Compound, Space group, lab value, Method, Result
trigonal intermetallic Sr₃Mg₂In, P3̄m1, -, r2SCAN meta-GGA, energy above hull 46 meV/atom; cohesive energy 2.10 eV/atom; states at Fermi level 0.65 per eV per atom; unenhanced Sommerfeld coefficient 9.24 mJ/(mol K²); density 3.35 g/cm³
tetragonal intermetallic TiCuAu, I4mm, -, r2SCAN meta-GGA, energy above hull 0.0 meV/atom; cohesive energy 4.32 eV/atom; states at Fermi level 0.36 per eV per atom; unenhanced Sommerfeld coefficient 2.55 mJ/(mol K²); density 11.35 g/cm³; formation energy with spin-orbit coupling -0.347 eV/atom
tetragonal intermetallic SrLa₂In₉, P4/mmm, -, r2SCAN meta-GGA, energy above hull 44 meV/atom; cohesive energy 3.12 eV/atom; states at Fermi level 0.55 per eV per atom; unenhanced Sommerfeld coefficient 15.5 mJ/(mol K²); density 7.08 g/cm³
YNi5Zn7, Imm2, -, r²SCAN+DMFT at 600 K with a fixed double counting, "magnetic ions' share of the states at the poorer edge of the gap by DMFT, taken as 0 if there is no gap or a wide band sets it 0.00 %; electronic heat capacity coefficient by DMFT 16.5 mJ/(mol K²)"
tetragonal scandium zirconium indium boride ScZr₂InB, P4/mmm, -, r2SCAN meta-GGA, energy above hull 58 meV/atom; cohesive energy 5.32 eV/atom; states at Fermi level 0.49 per eV per atom; unenhanced Sommerfeld coefficient 5.80 mJ/(mol K²); density 5.81 g/cm³
scheelite-type CaMoO₄, -, "standard entropy = 122 J/(mol K) (298.15 K, low-temperature calorimetry)", "r²SCAN, harmonic", ratio of the lowest phonon gap's upper edge to its lower (1 if there is no gap) by r2SCAN 1.74; zero-point energy by r2SCAN 70.0 meV per atom; vibrational entropy at 298 K by r2SCAN 120.6 J/(mol K)
Pr2Nd2NBr2Cl3, C2/m, -, r²SCAN+rVV10, energy above hull 4 meV/atom; states at Fermi level 0.04 per eV per atom; unenhanced Sommerfeld coefficient 1.0 mJ/(mol K²); density 5.42 g/cm³
rhombohedral strontium nickel germanide SrNi₂Ge, R3̄m, -, PBEsol+DMFT, electronic heat capacity coefficient γ 7.180 mJ/(mol K²)